Task: estimate the r2SCAN meta-GGA result for the 119Sn Mössbauer spectrum of TaNbCo2Sn2 [Pm].
Answer: site-averaged isomer shift δIS (CaSnO₃ or SnO₂ reference) 1.41 mm/s

Q: What does r2SCAN meta-GGA give for Hf₂C [No. 164] (on the lattice of Ta2C) (remark: without LO-TO splitting)?
A: The highest-frequency Γ mode without LO–TO splitting is 642 cm⁻¹.

Q: What does r2SCAN meta-GGA give for CuAlGeS4 [I-4]?
A: The second-order elastic constant C16 is -0.4 GPa.

Task: estimate the r2SCAN meta-GGA result for Sr₃Pd₂Sn₃ [No. 63].
Answer: 400–700 nm absorption cross section per volume of a sphere in water in the small-particle limit 25 μm²/μm³ and 700–1350 nm absorption cross section per volume of a sphere in water in the small-particle limit 8.4 μm²/μm³

Task: estimate the r2SCAN meta-GGA result for Co₂MoGa [No. 123].
Answer: unscreened free-carrier plasma energy ħω_p 4.61 eV, minimum principal-axis bare plasma energy ħω_p,min 3.95 eV, energy of the lowest plasmon mode 15.50 eV, opaque-surface solar absorptance α_sol 41 %, luminous transmittance of a 10 nm thick film 20 % and bandwidth of hyperbolic dispersion 0.00 eV

Q: What does r2SCAN meta-GGA give for Ca₃Mg₃Ga₈ [No. 71]?
A: The DOS at EF is 0.28 per eV per atom.

Q: What does r2SCAN+U give for RbAgPuCl₆ [No. 163]?
A: The magnitude of the spin contribution to the plutonium magnetic moment in the presence of SOC is 3.70 μB and the total spin mag. moment incl. SO coupling is 3.85 μB per formula unit.

Q: What does DFT (PBE) give for orthorhombic OsB₂?
A: The cell length a is 2.885 Å, the lattice constant b is 4.695 Å and the unit-cell edge length c is 4.090 Å.
As measured, it has a = 4.686, b = 2.873, c = 4.078 Å (orthorhombic OsB2 type, 300 K, Pmmn setting, powder XRD, on the paper's own axes).

Q: What does r2SCAN meta-GGA give for S on Si's site next to interstitial C in diamond cubic Si [Fd-3m] (remark: S_Si–C_i can rearrange into a lower defect)?
A: The association energy (S_Si• + Cᵢ× → (S_Si-Cᵢ)•, isolated defects minus complex) is 1.85 eV.

Task: estimate the r2SCAN with HSE06 band edges result for Zr replacing Ho in huntite-type HoAl₃(BO₃)₄.
Answer: PL FWHM (300 K, hole capture, initial charge 0) 0.74 eV

Task: estimate the Stillinger-Weber (force field) result for CdZn₃Hg₂S₅Se [No. 8] (+1.2% biaxial strain in the (001) plane).
Answer: lowest zone-centre optic mode frequency (negative when imaginary) 53.67 cm⁻¹

Task: estimate the r2SCAN meta-GGA result for La₃Zn₂Ga₉ [No. 71].
Answer: Ga 4s orbital occupancy per atom 1.1, EF-referenced center of mass of the occupied Ga 4s partial DOS -6.49 eV, Ga 4p orbital occupancy per atom 2.1 and EF-referenced center of mass of the occupied Ga 4p partial DOS -3.22 eV

Task: estimate the r2SCAN meta-GGA result for Mg₂BN₂Br [No. 15] (at 300 K).
Answer: size of cubic forces relative to harmonic forces in per cent for classical thermal motion 15, percent 4-phonon contribution to τ⁻¹ of heat-carrying phonons 18 and tunnelling contribution as a percentage of thermal conductivity 6

Q: What does mBEEF give for a neutral Ru-on-Al antisite defect (4-fold site) in RuPtAl₄ [No. 166] (24-atom cell)?
A: The density of states within about 0.4 eV of the Fermi energy is 0.503 states/eV per atom.

Q: What does r2SCAN meta-GGA give for CeEuCu₄Si₄ [No. 123]?
A: The avg. Bader vol. (Ce) is 19.5 Å3, the avg. Bader vol. (Eu) is 17.8 Å3, the avg. Bader vol. (Cu) is 14.1 Å3 and the avg. Bader vol. (Si) is 17.5 Å3.

Q: What does r2SCAN+rVV10 give for Cs₂NaScP₂ [No. 72] (at 600 K)?
A: The median MFP of heat-carrying phonons is 7.3 nm, the median heat-carrier speed is 1.8 km/s and the median lifetime of heat-carrying phonons is 5.0 ps.